First-principles data

According to EAM (force field), hcp iron [P63/mmc, #194] (+1.5% (11-20) biaxial strain) (remark: without LO-TO splitting) has a highest phonon wavenumber at q = 0 (without LO–TO splitting) of 196 cm-1.
At the vdW-DF level, ZnHfO3 [R3c, #161] (remark: without LO-TO splitting) shows a highest phonon wavenumber at q = 0 (without LO–TO splitting) of 725 cm-1.
At the HSE06+D3 level, copper(I) dicyanamide [Cmcm, #63] (-1% (010) biaxial strain) (remark: without LO-TO splitting) shows a highest phonon wavenumber at q = 0 (without LO–TO splitting) of 2493 cm-1. As measured, unstrained CuC2N3 (Cmcm) has a highest zone-centre phonon of 2294 cm⁻¹ (powder, Raman and infrared spectroscopy).
At the r2SCAN+D3(BJ) level, Ca3In2O6 [I4/mmm, #139] (remark: without LO-TO splitting) shows a highest phonon wavenumber at q = 0 (without LO–TO splitting) of 698 cm-1.
According to PBEsol, Hg2CdSTe2 [Cm, #8] (remark: without LO-TO splitting) has a highest phonon wavenumber at q = 0 (without LO–TO splitting) of 260 cm-1.
At the PBEsol level, CaCdSn2O6 [Imm2, #44] (constrained to the CaMgSn2O6 lattice) (remark: without LO-TO splitting) shows a highest phonon wavenumber at q = 0 (without LO–TO splitting) of 754 cm-1.
At the r2SCAN level, barium gallate [Cc, #9] (remark: without LO-TO splitting) shows a highest phonon wavenumber at q = 0 (without LO–TO splitting) of 742 cm-1.
According to PET-OMat-S (machine-learned potential), Sc2Co [I4/mcm, #140] (remark: without LO-TO splitting) has a highest phonon wavenumber at q = 0 (without LO–TO splitting) of 221 cm-1.